Computed values

Calculations on BaMgAsBr (P4/nmm) with HSE06 hybrid DFT yield a V/N of 29 Å³/atom.

Calculations on DyPaNi₂B₈ (I4/mmm) with r2SCAN meta-GGA yield a V/N of 10 Å³/atom.

With r2SCAN meta-GGA, we obtain for Mg₅Zn (P4/mmm) a V/N of 21 Å³/atom.

With r2SCAN+rVV10, we obtain for KBa₂NiCl₃ (P4/mmm) a V/N of 34 Å³/atom.

Calculations on Ba₃ZnIn (P2₁/c) with r2SCAN meta-GGA yield a V/N of 45 Å³/atom.

Calculations on Tl₄As₂O₇ (P3̄m1) with r2SCAN meta-GGA yield a V/N of 18 Å³/atom.

With DFT (PBEsol), we obtain for ZnTlN3O6 (R3) a V/N of 12 Å³/atom.

With N12, we obtain for Li₃H₃P₂ (Pm) a V/N of 14 Å³/atom.

With r2SCAN meta-GGA, we obtain for Ba₃Sr₃AgIn₂ (P6̄2m) a V/N of 42 Å³/atom.

Calculations on Cu₂SiS₂Te (Imm2) (at 12 GPa) with BEEF-vdW yield a V/N of 18 Å³/atom.

With r2SCAN meta-GGA, we obtain for MgZn₃Sb₃ (R3̄) a V/N of 24 Å³/atom.

With PET-MAD-S 1.6 (machine-learned potential), we obtain for Ca₂MgO₃ (Immm) (at 3 GPa) a V/N of 12 Å³/atom.

With N12, we obtain for CdHg6Se5Te2 (R3m) a V/N of 31 Å³/atom.

Calculations on LuSeH (P6̄m2) with r2SCAN meta-GGA yield a V/N of 16 Å³/atom.

With r2SCAN meta-GGA, we obtain for MgCdZn₂O₄ (I4̄2m) a V/N of 13 Å³/atom.

Calculations on Cd3Se2S (P3m1) with r2SCAN+rVV10 yield a V/N of 27 Å³/atom.

Calculations on Sn₃C₃Pb₂ (R3m) with PET-MAD-S 1.6 (machine-learned potential) yield a V/N of 22 Å³/atom.

Calculations on Gd₁₅BiO₂₄ (R3) with r2SCAN meta-GGA yield a V/N of 16 Å³/atom.

With DFT (PBEsol), we obtain for NaGaO₂ (I4̄2d) (-1% biaxial strain in the (100) plane) a V/N of 13 Å³/atom. Measurements on unstrained NaGaO2 (Pna21) find a volume of 13.12 Å³/atom (diffraction).

With r2SCAN meta-GGA, we obtain for BaSr2CaZr2Ti2O12 (R3m) a V/N of 13 Å³/atom.

With r2SCAN+rVV10, we obtain for HgGe₂Bi₂ (P3̄m1) a V/N of 31 Å³/atom.

Calculations on CaPd₃Ge₂ (C2/m) with r2SCAN meta-GGA yield a V/N of 18 Å³/atom.

Calculations on Ba3CoNb2O9 (P-3m1) with r2SCAN meta-GGA yield a V/N of 14 Å³/atom.

With r2SCAN+U, we obtain for MgW4O12 (P1) a V/N of 12 Å³/atom.